Computed values

Crystal & Space group & System & Theory & Remark & Result & measured \\
\hline
La$_{7}$TlCl$_{12}$ & R$\bar{3}$ & - & r2SCAN+rVV10 & - & avg. Bader vol. (La) 23.9 Å³; avg. Bader vol. (Tl) 38.9 Å³; avg. Bader vol. (Cl) 33.2 Å³ & - \\
pyrite-type MgTe$_{2}$ & - & temperature: 600, bands: hse06, carriers: holes, doping: 19 & AMSET without the carriers' screening of phonons (r2SCAN's bands fitted to HSE06's, with spin-orbit coupling) & - & hole mobility at 600 K (AMSET) 24 cm² V⁻¹ s⁻¹; hole drift mobility along the second-best axis at T = 600 K from AMSET 24 cm² V⁻¹ s⁻¹; ratio of POP to total scattering rate for holes in the pristine crystal at T = 600 K 95 %; hole POP scattering rate at 600 K (undoped crystal) 105.3 per ps; AMSET carrier mobility at a p-type doping level of 10¹⁹ cm⁻³ and T = 600 K 20 cm² V⁻¹ s⁻¹; σ (p = 10¹⁹ cm⁻³, 600 K, AMSET) 31 S/cm & - \\
CoW(11$\bar{2}$0) surface & R$\bar{3}$m & 6.7-Å-thick slab & DFT-HSE06 & - & E$_{vac}$ − E$_{F}$ 4.1 eV & - \\
Pd$_{3}$RhTi$_{4}$ & P4/mmm & - & DFT-r2SCAN & - & magnetic moment 0.0 μB/atom & - \\
Sc$_{3}$C$_{2}$ & R$\bar{3}$m & - & OFR2 & - & near-Fermi-level density of states (DOS, window half-width ≈ 0.2 eV) 0.316 states/eV per atom; energy difference ΔE with respect to the P$\bar{3}$m1 phase 9.03 meV per atom & - \\
Y$_{4}$CS$_{3}$ & R$\bar{3}$m & - & r2SCAN+rVV10 & - & mean atomic volume 20 Å^3/atom & - \\
SnCo$_{4}$Se$_{8}$ & F$\bar{4}$3m & - & DFT-r2SCAN & signs depend on the cell's orientation & piezoelectric constant e$_{14}$ 0.05 C m⁻² & - \\
skutterudite Os$_{4}$LaAs$_{12}$ & - & at p = 3 GPa & DFT-r2SCAN & - & near-Fermi-level density of states (DOS, window half-width ≈ 0.4 eV) 0.559 states/eV per atom & - \\
ZnGaSbTe & R3m & - & HSE06+D3 & - & formation energy per atom -0.3 eV per atom & - \\
KFrPo$_{4}$ & P4/mmm & - & r2SCAN+rVV10 & - & average Bader charge of Fr 0.75 e; average Bader charge of K 0.79 e; average Bader charge of Po -0.38 e & - \\
La2H4Po & R-3m & - & DFT-HSE06 & - & calculated bandgap energy 2.1 eV & - \\
ZnCu$_{2}$Ni & I$\bar{4}$m2 & - & DFT-r2SCAN & - & reflectance (λ = 450 nm) 60 %; reflectance (λ = 550 nm) 65 %; reflectance (λ = 633 nm) 65 %; reflectance (λ = 650 nm) 64 % & - \\
GaLaO$_{3}$ & I4/mcm & - & DFT-r2SCAN & - & effective mass of conduction electrons within the a–b plane 0.65 mₑ; m$_{e}$* along c 0.74 mₑ & - \\
CsIO$_{3}$ & Pmn2$_{1}$ & - & r2SCAN shifted to the HSE06 gap & - & refractive index in the long-wavelength limit 1.85; electronic part of the relative permittivity (ε$_{el}$) 3.42; index of refraction n for 589 nm light 1.89; zero-frequency electronic birefringence Δn(0) 0.110; Δn at 589 nm 0.124; V-number 27 & - \\
RbAgMoCl6 & P312 & - & r2SCAN+U+rVV10 & - & magnetic moment on the silver atom -0.04 Bohr magnetons; magnetic moment on the molybdenum atom 1.55 Bohr magnetons & - \\
Au$_{3}$CuTi$_{4}$ & P4mm & - & DFT-r2SCAN & - & zz component of the Cu electric-field-gradient tensor in its principal axis system -2.87 ×10²¹ V/m²; η$_{Q}$(Cu) 0.00; Cu quadrupolar coupling constant C$_{Q}$ (absolute value) 15.2 MHz; highest pure quadrupole resonance frequency of copper 7.62 MHz & - \\
SnThRb$_{2}$Te$_{4}$ & P2/m & - & r2SCAN+rVV10 & - & m$_{e}$* 0.83 mₑ & - \\
NiCo$_{3}$Si$_{8}$ & C2/m & Co$_{Si}^{0}$ center (site 4 of 4), 36 atoms per supercell & TM & - & near-Fermi-level density of states (DOS, window half-width ≈ 0.4 eV) 0.332 states/eV per atom; degree of spin polarisation around E$_{F}$ -4.20 % & - \\
Mn2InTiTe5 & Pm & - & r2SCAN+rVV10 & - & density 5.60 g/cm^3; E$_{hull}$ (compound itself excluded from the hull) 69 meV per atom; cohesive energy 3.56 eV per atom; electronic DOS g(E$_{F}$) 0.11 per eV per atom & - \\
AlTi$_{3}$C & Pm$\bar{3}$m & - & DFT-r2SCAN & - & bulk modulus B$_{0}$ 162 GPa & bulk modulus = 140.4 GPa (powder) \\
3C-Ag(100)/rhombohedral CuAlO$_{2}$(01$\bar{1}$2) interface & - & - & r2SCAN+rVV10 & this method failed a lab check: work of separation & ideal work of separation (W$_{sep}$) 0.917 J/m2 & - \\
ZrMoNbN3 & P3m1 & - & DFT-HSE06 & - & formation energy per atom -0.9 eV per atom & - \\
W$_{3}$VP$_{8}$ & Cm & - & DFT-r2SCAN & - & Fermi-level DOS including spin-orbit effects 0.26 per eV per atom; cohesive energy with SOC 4.99 eV per atom & - \\
SnTlK$_{2}$Br$_{6}$ & P2$_{1}$/c & - & r2SCAN+rVV10 & - & magnetic moment 0.0 μB/atom & - \\
Cu$_{3}$RhPt$_{2}$ & P4/mmm & - & r2SCAN+D3(BJ) & - & calculated bandgap energy 0.0 eV & - \\
Al$_{3}$MgLa$_{2}$ & P6$_{3}$/mmc & - & DFT-r2SCAN & - & plasma frequency 3.00 eV; Fermi-surface rms average of v$_{F}$ 4.18 ×10⁵ m/s; product of resistivity and mean free path 24.5 ×10⁻¹⁶ Ω m²; lowest plasma frequency ω$_{p}$ 2.89 eV; ħω_p (max) 3.21 eV; resistivity × MFP along the best axis 20.1 ×10⁻¹⁶ Ω m² & - \\
Zn$_{2}$Hg$_{4}$SeTe$_{5}$ & Cm & - & DFT-PBEsol & - & formation energy per atom -0.2 eV per atom & - \\
Ba$_{2}$Si$_{5}$N$_{8}$ & Pmn2$_{1}$ & - & r2SCAN with HSE06 band edges & only lower bounds & p-type pinning level above the valence band edge 0.06 eV; n-type doping limit (E$_{CBM}$ − E$_{F}$) 0.70 eV & - \\
CoErC & P4$_{2}$/mmc & - & DFT-r2SCAN & 4f moments left out & largest atomic magnetic moment 1.31 Bohr magnetons; μ_0M_s 0.00 T; unsigned degree of spin polarisation at E$_{F}$ 0.00 %; energy advantage of parallel spin alignment over the best alternative arrangement -61 meV per magnetic atom & - \\
CrBrI$_{2}$ & Cmcm & - & r2SCAN+rVV10 & not the ground state & hole effective mass (harmonic mean over directions) 1.475 mₑ; largest on-site spin moment 3.040 Bohr magnetons; energy difference ΔE with respect to the Ama2 phase -4.95 meV per atom & - \\
ZnNiHf & P$\bar{6}$2m & - & DFT-r2SCAN & - & volume-normalised absorption cross-section of a small spherical particle in water over 400–700 nm 12 μm²/μm³; volume-normalised absorption cross-section of a small spherical particle in water over 700–1350 nm 6.5 μm²/μm³ & - \\
GdAl$_{0.875}$V$_{0.125}$O$_{3}$ & Pnma & random substitutional alloy & r2SCAN+U & - & mean atomic volume 11 Å^3/atom & - \\